Simulation summary

* Mg2ScPb intermetallic (P4/mmm): DFT-PBEsol elastic constant C13 27.10 GPa, elastic constant C33 91.50 GPa, elastic constant C44 43.96 GPa, Poisson's ratio (Hill average) 0.213, longitudinal speed of sound in a polycrystal 4.326 km/s, transverse speed of sound in a polycrystal 2.613 km/s
* AgGaSnSe4 (silver gallium tin selenide) (I-4), 119Sn Mössbauer parameters: r2SCAN+rVV10 isomer shift against CaSnO3 or SnO2 (Sn) 1.65 mm/s, quadrupole splitting (Sn) -0.21 mm/s, field gradient Vzz (Sn) 2.56 ×10²¹ V/m², field gradient's asymmetry (Sn) 0.00
* LiNbO3-type manganese metastannate, 300 K: r2SCAN+U frequency below which heat is carried (50%) 65 cm-1, frequency below which heat is carried (90%) 179 cm-1
* Hf3GeC (Cmcm): a learned potential, harmonic, on a structure that the potential relaxed and DFT didn't lowest optical phonon at Γ (negative if imaginary) by a learned potential 92 cm⁻¹, highest phonon at Γ without the LO shift by a learned potential 639 cm⁻¹, lowest phonon among the waves that double the cell (negative if imaginary) by a learned potential 54 cm⁻¹, most imaginary phonon (negative, or 0 if there is none) by a learned potential 0 cm⁻¹, top of the phonon spectrum by a learned potential 639 cm⁻¹, mean phonon frequency by a learned potential 229 cm⁻¹
* ordered CdS0.25Te0.75 (Amm2): DFT (r2SCAN) volume 32.6 Å³/atom
* Sc2Ni2Ge3 (Cmcm): DFT (r2SCAN) volume 15.7 Å³/atom
* BaTiSi2O7 (P4/mbm): DFT (r2SCAN) formation energy -3.20 eV/atom
* melilite-type Ca2CoSi2O7: r2SCAN+U Neel temperature 6.7 K, mean field temperature 13 K, Curie Weiss temperature -13 K, magnon bandwidth 2.3 meV, fastest magnon speed 1.3 km/s, slowest magnon speed 0.15 km/s [lab value: Néel temperature 6 K]